According to r2SCAN+rVV10 with HSE06 band edges, SiO2(101) [P41212] grown on orthorhombic AlGaN2(100) [wurtzite (11-20)], fit 2 has a VBO (SiO2 − AlGaN2) of -1.75 eV and a CBO (SiO2 − AlGaN2) of 1.42 eV.
According to HSE, monoclinic AgBSe2 (P21) has a theoretical Eg (direct) of 1.98 eV and a theoretical fundamental gap including spin–orbit effects of 1.49 eV.
According to r2SCAN and HSE06, monoclinic Sr2FeN2 (C2/m) has a total (electronic + ionic) dielectric constant of 16.9.
At the r²SCAN level, Sr5In2 (Ibam) shows a worst-axis ρ0λ of 557 ×10⁻¹⁶ Ω m².
At the r2SCAN+U level, CuZnPtO4 (Imma) shows an average Bader volume per Cu atom of 9.1 Å^3, an average Bader volume per Zn atom of 10.9 Å^3, an average Bader volume per Pt atom of 12.2 Å^3 and an average Bader volume per O atom of 11.4 Å^3.
According to r2SCAN with HSE06 band edges, a substitutional Tm impurity at the Mg site (Tm_Mg) in rhombohedral Mg3V2O8 (R-3m) has an E_ZPL (hole capture, initial charge 0) of 3.97 eV, a reorganization energy for hole capture by the q = 0 defect of 0.40 eV, a mean energy of the phonons coupled to hole capture by a centre of charge 0 of 92 meV, a lower bound on the Huang–Rhys factor S for hole capture in charge state 0 of 4.3, a classical activation barrier to radiationless hole capture at a centre of charge 0 of 8.04 eV and a luminescence peak if a centre of charge 0 captures a hole radiatively of 3.58 eV.
According to r²SCAN, tetragonal Ta2Mo (I4/mmm) has a second-order elastic constant C11 of 356 GPa, a second-order elastic constant C12 of 154 GPa, a second-order elastic constant C13 of 161 GPa, a second-order elastic constant C33 of 342 GPa, a second-order elastic constant C44 of 40.3 GPa and a second-order elastic constant C66 of 40.9 GPa.
At the r2SCAN+rVV10 with HSE06 band edges level, Pm-3m HoRh(100) on Fm-3m CaO(100) (remark: this method failed a lab check: a barrier's change between two metals on one substrate; 4f levels left out) shows a ΦBn of 2.19 eV and a ΦBp of 3.13 eV.
At the r²SCAN level, α-MgSO4 (at a temperature of 300 K) shows a phonon frequency below which 50% of the heat is carried for a grain size of 100 nm of 130 1/cm and a phonon frequency below which 90% of the heat is carried for a grain size of 100 nm of 241 1/cm.
At the PBEsol+SOC level, orthorhombic TaNbPt2 (Cmmm) shows an EPC constant λ of 0.34, a proportion of the total e-ph coupling strength λ carried by the three lowest-lying branches of 30 %, a Tc of 0.00 K, a superconducting Tc from anisotropic theory of 0.13 K, a phonon-enhanced Sommerfeld coefficient of 7.1 mJ/(K² mol of formula units) and a Fermi-level density of states g(EF) summed over spin of 0.56 per eV per atom.
According to r2SCAN with HSE06 band edges, a crystalline W3HfC4/a-ZrO2 stack, with 7 O/nm² at the interface (remark: a learned potential made the glass; doubtful) has a ΦBp of 3.84 eV.
At the r²SCAN level, hexagonal Ba2Au6Si3 (P-62m) shows an average Bader volume per Ba atom of 23.9 Å^3, an average Bader volume per Au atom of 24.9 Å^3 and an average Bader volume per Si atom of 15.8 Å^3.
According to r2SCAN+rVV10, Ca2Sb2S5 (P21/c) has an atomic volume of 25.1 Å³ per atom. Measurements on it find a volume of 25.33 Å³/atom (diffraction).
At the r2SCAN+U level, rhombohedral Cs2GaVF6 (R-3m) shows a saturation magnetisation μ_0M_s of 0.13 T.
According to r2SCAN+rVV10, the (101) surface of BaTm2S4 (Pnma) (ending in S over Tm and, on the other side, ending in S over S, Tm, S and S) has an average surface energy of 0.93 J/m², a height of occupied surface states above the valence-band maximum (VBM) of 0.30 eV and a tensile surface stress averaged over both faces and all in-plane directions of 0.4 N/m.
At the rVV10 level, C5FeO5 (C2/c) (remark: doubtful) shows a hole eff. mass (directional harmonic avg.) of 5.855 m_0.